DFT results

r2SCAN+SOC run on CoPd2Al3 [P4/mmm, tetragonal] finished: orbital moment of Co for a-axis magnetisation = 0.037 μB
DFT-r2SCAN run on MgZr2N [R3m, rhombohedral] finished: colour parameter L* = 75, a* coordinate in CIELAB color space = -3, CIELAB yellow-blue coordinate b* = 4, metric chroma C*ab = 5
r2SCAN+rVV10 run on Mg3NiO4 [Pm-3m], -3% uniaxial strain along [110] finished: largest atomic spin magnetic moment = 1.562 μB, E_strained − E_unstrained = 8.803 meV per atom, σ_uniaxial (tensile > 0) = -10.50 GPa
DFT-HSE06 run on Ca3SiO [P6_3/mmc, hexagonal] finished: calculated minimum direct band gap = 0.95 eV, mass density = 2.60 g cm⁻³, signed distance to the hull of all other phases (positive above) = 23 meV per atom [observed: Ca3SiO (Pnma): band gap 0.87 eV (powder, diffuse reflectance)]